First-principles data

Ag2MnSnTe4 (I-42m) by r2SCAN+rVV10 -> electric field gradient (EFG) Vzz at silver nuclei -2.07 ×10²¹ V/m², EFG asymmetry parameter η at the Ag site 0.02, electric field gradient (EFG) Vzz at manganese nuclei 1.24 ×10²¹ V/m², EFG asymmetry parameter η at the Mn site 0.02, magnitude of the Mn quadrupole coupling constant 9.90 MHz, Mn NQR frequency ν_NQR (highest line) 2.97 MHz
Pb8MnSi6O21 (R-3c) by r2SCAN+U -> √⟨u²⟩ per Cartesian component for Pb at 0 K 0.036 angstrom, √⟨u²⟩ per Cartesian component for Mn at 0 K 0.044 angstrom, √⟨u²⟩ per Cartesian component for Si at 0 K 0.043 angstrom, √⟨u²⟩ per Cartesian component for O at 0 K 0.062 angstrom
cadmium beryllium telluride Cd3BeTe4 (I-42m), cadmium on the tellurium site by r2SCAN+rVV10 with HSE06 band edges -> ZPL of the conduction-band-to-defect transition (initial charge state +1) 1.14 eV, Franck-Condon shift dFC for capture of an electron by a center of charge +1 0.65 eV, average vibrational quantum for electron capture by a centre of charge +1 16 meV, lower bound to the Huang-Rhys S factor for electron capture at a centre in charge state +1 41.5, configuration-coordinate crossing-point barrier for electron capture by the +1 charge state 0.09 eV, peak emission energy Eem for electron capture at charge +1 (if radiative) 0.49 eV
Ca3Co4Ge4 (I-43m) by r²SCAN -> mean atomic volume 17.5 Å³ per atom
cubic perovskite KYbF3 (Pm-3m) by r²SCAN -> CBM effective mass 0.53 m0
KTl(HF2)2 (I422) by r²SCAN -> incompressibility 32 GPa
rhombohedral BaTiO3, -1.6% biaxial strain in the (11-20) plane by GGA-PBEsol -> lowest optical phonon frequency at Γ (imaginary shown as negative) 63.11 1/cm, mean clamped-ion dielectric constant 6.284, n∞ (orientational average) 2.507 [lab value: unstrained BaTiO3 (phase not stated): refractive index = 2.42 (at 632.8 nm, above the Curie temperature); unstrained BaTiO3 (tetragonal perovskite, P4mm): electronic permittivity = 5.3 (single crystal, ellipsometry)]
WMoIrPt intermetallic (Pmmm) by r²SCAN -> incompressibility 329 GPa
calcium cerium zirconium nitride Ca2CeZrN4 (P2/m) by r²SCAN -> mean atomic volume 14.4 Å³ per atom
manganese aluminum carbide Mn2AlC (P63/mmc) by r²SCAN -> density ρ 5.47 g cm⁻³, energy relative to competing phases -6 meV per atom, cohesive energy 4.62 eV/atom, Fermi-level density of states 0.33 per eV per atom
yttrium manganese oxide Y2MnO5 (C2/m), temperature: 300 by r²SCAN (remark: without scattering by spins) -> LTC in the direction of easiest heat flow at 300 K from the phonon Boltzmann equation at the r2SCAN level 18.65 W/mK, mean κ_lat at 300 K with no phonon–isotope scattering (r2SCAN phonon BTE) 16.30 W/mK, r2SCAN-BTE κl ∥ a at 300 K 13.22 W/mK, BTE-calculated b-direction phonon thermal conductivity κph at 300 K in r2SCAN 18.65 W/mK, c-axis κ_lat at 300 K from first-principles Boltzmann transport (r²SCAN) 17.35 W/mK
scandium indium oxide ScInO3 (R-3) by GGA-PBEsol -> lowest optical phonon frequency at Γ (imaginary shown as negative) 138.4 1/cm, mean clamped-ion dielectric constant 4.770, directionally averaged lattice thermal conductivity κL at 300 K 10.36 W/mK, κ_lat ⊥ c at 300 K 10.44 W/mK, c-axis κ_lat at 300 K 10.19 W/mK, lattice thermal conductivity (κxx + κyy + κzz)/3 at 300 K with one isotope per element 10.36 W/mK
TmCuB5O10 (Ibam) by r2SCAN and HSE06 -> static dielectric constant κ 6.9
Im-3m Cr(100) on P-3m1 Ni2In3(10-10), fit 3 by r2SCAN+rVV10 -> ideal work of separation (W_sep) 2.62 J/m², shortest distance across the interface 2.42 angstrom, Φ(film) − Φ(substrate) -0.488 eV
junction between InAs and In0.6875Al0.3125As, coherently strained to (001)-oriented InAs by HSE06 + spin-orbit coupling -> electron barrier from the first layer into the second layer 0.393 eV, hole barrier from the first layer into the second layer 0.0565 eV, theoretical band gap of the first layer 0.300 eV, theoretical band gap of the second layer 0.749 eV
WMoSe2S2 (P-6m2) by r2SCAN+rVV10 -> incompressibility 55 GPa
Hf2CS (R3m) by r²SCAN (remark: metallic, and in good metals electrons carry most of the heat) -> ratio of bulk modulus to shear modulus 1.38, longitudinal acoustic velocity 5.69 km s⁻¹, transverse speed of sound 3.45 km s⁻¹, vm 3.81 km s⁻¹, Debye temperature θD 462 K, κph,min 1.2 W/mK
calcium gold phosphide Ca3Au4P2 (C2/m) by r²SCAN -> mean Bader charge on calcium atoms 1.48 e, mean Bader charge on gold atoms -0.73 e, mean Bader charge on phosphorus atoms -0.76 e
zinc-blende CdTe (F-43m), temperature: 300 by Boltzmann equation in r2SCAN -> orientationally averaged κ_lat at 300 K from r2SCAN 6.2 W/mK, κ_lat along the lowest-conductivity axis (T = 300 K, BTE, r²SCAN) 6.18 W/mK, ratio of largest to smallest principal lattice thermal conductivity at 300 K from the phonon Boltzmann equation at the r²SCAN level 1.00, mean relative spectral width of the phonon modes at 300 K from Boltzmann transport theory at the r²SCAN level 2.70 %, relative coherence contribution to the lattice thermal conductivity at 300 K (BTE, r2SCAN) 1.77 % [lab value: thermal conductivity = 5.85 W/(m K) (sphalerite, 300 K)]
BaMgPdSn2 intermetallic (I-4m2) by r²SCAN -> ħω_p (intraband, unscreened) 4.37 eV, lowest bare plasma energy over all polarisations 4.20 eV, lowest plasmon frequency 11.28 eV, opaque-surface solar absorptance α_sol 49 %, visible light transmittance of a 10 nm film 30 %, hyperbolic bandwidth 0.00 eV
Ti4RhAg intermetallic (P4/mmm), (110) face, 8.5 Å film by HISS (remark: doubtful: it includes the strain energy of another functional's geometry) -> surface energy 2.29 J/m²
TaNi2Zn intermetallic (Fm-3m) by r2SCAN, with independent particles -> imaginary refractive index k of the film at 365 nm 2.58, refractive index n of the film at 365 nm 3.45
OsTc2O8 (P-3m1) by r2SCAN+rVV10 shifted to the HSE06 gap -> theoretical absorption onset relative to the band gap 0.01 eV, photon energy at which the direct absorption coefficient reaches 10 μm⁻¹ 0.80 eV, coefficient of direct absorption for 589 nm light 56 per μm, η_max of an ideal 0.5 μm thick solar cell (direct transitions only) 17.7 %
magnesium nickel fluoride MgNi2F6 (P42/mnm) by r2SCAN+U -> density ρ 4.27 g cm⁻³, energy relative to competing phases 2 meV per atom